DFT results

rVV10 predicts that 3R-NbS2 in R3m has a density of states within about 0.4 eV of the Fermi level of 0.738 states/eV per atom and a highest zone-centre vibration of the computed cell of 370.6 cm⁻¹. DFT (r2SCAN) gives double perovskite Nd2ZnIrO6 (remark: 4f moments left out) a largest atomic moment of 0.45 μB, a magnetisation of 0.00 T and a lead of parallel spins over the best other order of -3 meV per magnetic atom. Experimentally, Nd2ZnIrO6 (P21/c) has an ordered moment of 2.23 μB (monoclinic double perovskite, for Nd, 1.8 K, neutron powder diffraction). r²SCAN with spin–orbit coupling gives electrons in Li3AsO4 in Pmn21 a Seebeck coefficient at 600 K (doping 1e+18 per cm³) of -516 μV/K, a Seebeck coefficient at 600 K (doping 1e+19 per cm³) of -320 μV/K and a Seebeck coefficient at 600 K (doping 1e+20 per cm³) of -142 μV/K. DFT (r2SCAN) gives Cd<sub>2</sub>Ba<sub>2</sub>Sb<sub>2</sub>O in I4/mmm a volume of 29.1 Å³/atom.